La4Sn3Sb8 (space group C2/m, monoclinic)
functional: r2SCAN+rVV10
average volume per atom: 30 A^3/atom

CaFeO2Cl (space group Cmcm, orthorhombic)
functional: r2SCAN+U
calculated density: 3.29 g/cm3

(331)-oriented Sc2RuAl surface (space group Fm-3m, cubic)
functional: r2SCAN+rVV10
work function φ: 3.5 eV

Sc2InGaO6 (space group P-3m1, trigonal), uniaxial strain ε = +1.5% along [11-20]
functional: GGA-PBEsol
hole effective mass mh* harmonically averaged over directions: 0.636 m_0

NiRu2Al (space group F-43m, cubic)
functional: r²SCAN
lowest optical-branch frequency at the BZ center (negative for an imaginary mode): 116.2 cm-1

Pb3O4 (red lead) (space group C2/m, monoclinic)
functional: r2SCAN+rVV10
magnetic moment per atom: 0.0 μB per atom

Li2ZnCdAs2 (space group P-4m2, tetragonal)
functional: LDA
enthalpy of mixing ΔH_mix from the F-43m end members LiZnAs and LiCdAs: 7.094 meV per atom

Sn2Sb2Se5 (space group C2/m, monoclinic)
functional: r2SCAN+rVV10
average volume per atom: 28 A^3/atom

rutile-type silica
functional: GGA-PBEsol
hole effective mass mh* harmonically averaged over directions: 1.223 m_0
shear modulus (VRH average): 211.3 GPa
Hill Young's modulus EH: 511.4 GPa
elastic stiffness constant C11: 424.8 GPa
elastic stiffness constant C12: 199.9 GPa
elastic stiffness constant C13: 184.3 GPa
observed: shear modulus 220 GPa (stishovite), Young's modulus 536.2 GPa (single crystal, Hill average of measured single-crystal constants), C11 455 GPa (single crystal, Brillouin scattering), C12 207 GPa (stishovite, Brillouin scattering), C13 203 GPa (stishovite (rutile structure), 298 K)

Cs2Rh3Nb3Te12 (space group P1)
functional: r2SCAN+rVV10
calculated band-gap energy: 0.5 eV

Dy5Pd2Bi (space group I4/mcm, tetragonal)
functional: r²SCAN
calculated density: 9.90 g/cm3
energy above the convex hull of competing phases: 1 meV per atom
D(EF): 0.72 per eV per atom

CdZn5S5Se (space group P3m1, trigonal), neutral Zn-site vacancy (V_Zn) (site 1 of 5), 36-atom host supercell
functional: GGA-PBE
remark: doubtful: the moment doesn't fit the electron count, so bands are partly filled on this k-mesh
net spin magnetisation per cell: 0.751 Bohr magnetons
maximum atom-resolved spin moment: 0.096 Bohr magnetons